PBEsol run on VO2 (vanadium dioxide) (Pbca, #61) finished: total magnetic moment per atom = 0.33 Bohr magnetons per atom
r2SCAN run on Sc4MgZn (P4/mmm) finished: total magnetic moment per atom = 0.00 Bohr magnetons per atom
r2SCAN run on Zn12Ni5Y2 (R-3m, #166) finished: total magnetic moment per atom = 0.00 Bohr magnetons per atom
r2SCAN run on Ti3O13P3 (P21/m, #11) finished: total magnetic moment per atom = 0.00 Bohr magnetons per atom
r2SCAN+rVV10 run on Ag2SrSe2 (P-3m1, #164) finished: total magnetic moment per atom = 0.00 Bohr magnetons per atom
r2SCAN run on MnFe4SiB2 (I4/mcm) finished: total magnetic moment per atom = 1.38 Bohr magnetons per atom; vs experimental value: MnFe4SiB2 (alloy, tetragonal Cr5B3 type, I4/mcm): saturation moment per atom 1.065 μB (5 K, SQUID magnetometry)
r2SCAN run on AlZr3 (Pm-3m, #221) finished: total magnetic moment per atom = 0.00 Bohr magnetons per atom
r2SCAN run on PbNbF6 (R-3m) (remark: the magnetic order is undecided) finished: total magnetic moment per atom = 0.12 Bohr magnetons per atom
PBEsol run on Co2WRu (P2/m, #10), 4/4 SL finished: total magnetic moment per atom = 0.10 Bohr magnetons per atom
r2SCAN+rVV10 run on monoclinic ferric arsenate(010), 12.2 Å slab (remark: not the ground state) finished: total magnetic moment per atom = 0.83 Bohr magnetons per atom
r2SCAN run on EuSrRaSbO6 (C2/c, #15) finished: total magnetic moment per atom = 0.60 Bohr magnetons per atom
r2SCAN+U run on V6SrO11 (Cc, #9) finished: total magnetic moment per atom = 0.33 Bohr magnetons per atom